According to r2SCAN meta-GGA, TaTi$_3$P$_2$ [I4mm] has a crystallographic density D$_x$ of 7.252 g/cm^3, a mean NN distance of 2.536 angstrom, an a-axis lattice constant of 3.595 angstrom, a unit cell dimension c of 13.69 angstrom and an avg. NN distance at the Ta site (5 neighbors) of 2.594 angstrom.
As measured, LiCrP2O7 (P21) has a volume of 11.33 Å³/atom (295 K, diffraction). At the r²SCAN+U level, lithium chromium pyrophosphate [C2] shows a volume per atom of 10 A^3/atom.
According to r²SCAN+rVV10, La$_3$Au$_3$As$_2$PH$_3$ [R3] has a volume per atom of 18 A^3/atom.
At the HSE06+D3(BJ) level, HfZrSe3Te [P3m1] (-2.25% uniaxial strain along [1-100]) shows a volume per atom of 24 A^3/atom.
At the r2SCAN meta-GGA level, LaPt$_2$InSi [P4/nmm] shows a Bader partial charge averaged over La sites of 1.69 e, a Bader partial charge averaged over Pt sites of -1.46 e, a Bader partial charge averaged over In sites of 0.30 e and a Bader partial charge averaged over Si sites of 0.93 e.
At the r2SCAN meta-GGA level, the XPS Bi 4f signal of BiScUO$_6$ [P$\bar{3}$1c] (reference: bismuth, in space group 166) shows a core-level-to-VBM binding energy difference of 157.53 eV, a ΔBE of 0.53 eV, an initial-state contribution to the core-level shift of -0.67 eV and a BE shift due to core-hole screening of 1.20 eV.
At the HSE06 hybrid DFT level, ordered Ga$_{0.25}$Al$_{0.75}$P$_{0.75}$Sb$_{0.25}$ [Cm] (under uniaxial strain of -3% in the [010] direction) shows a calculated minimum direct band gap of 0.782 eV, a strain energy E$_s$ of 8.115 meV per atom and an applied uniaxial stress (σ > 0 for tension) of -3.905 GPa.
According to r2SCAN meta-GGA, MoSi$_2$ on Si(110), with interfacial Ti has an interfacial energy γ of 1.19 J/m².
At the r2SCAN meta-GGA level, MgZnGa$_5$ [P4/mmm] shows a Mg-site V$_{zz}$ of 0.36 ×10²¹ V/m², an asymmetry parameter η of the Mg EFG tensor of 0.00, an abs(C$_Q$) for Mg of 1.74 MHz and a highest-frequency Mg NQR line of 0.523 MHz.
At the r²SCAN+rVV10 level, the (100) facet of Ca$_5$Bi$_3$O [I4/mcm] (Ca$_2$Bi-terminated, with CaBiO beneath) shows an E$_{vac}$ − E$_F$ of 2.7 eV.
At the r²SCAN+D3(BJ) level, Hf$_2$TiTe$_6$ [P$\bar{3}$m1] shows a volume per atom of 29 A^3/atom.
According to HSE06 hybrid DFT, Li2Mn3O7 [P-1] has a calculated smallest direct gap of 3.56 eV.
According to r²SCAN shifted to the HSE06 gap, Mg2ZnO3 [Cmc21] has an index of refraction for a-polarized light (589 nm) of 1.74, a n (E ∥ b, λ = 589 nm) of 1.74 and a refractive index at 589 nm for light polarized along c of 1.76.
According to r²SCAN+U, Ba$_2$VF$_8$ [C2/m] has an effective mass of electrons of 22.00 m_e.
According to r²SCAN + spin-orbit coupling, valence-band holes in In$_2$Te$_2$Se [Cc] has a S at carrier concentration 1e+18 cm⁻³ and T = 900 K of 644 uV/K, a S at carrier concentration 1e+19 cm⁻³ and T = 900 K of 450 uV/K, a S at carrier concentration 1e+20 cm⁻³ and T = 900 K of 262 uV/K and a S at carrier concentration 1e+21 cm⁻³ and T = 900 K of 106 uV/K.
According to r²SCAN+rVV10, As16Te3 [R-3m] has a real permittivity ε′ at 633 nm of 7.8 and an imaginary dielectric function ε$_2$(633 nm) of 35.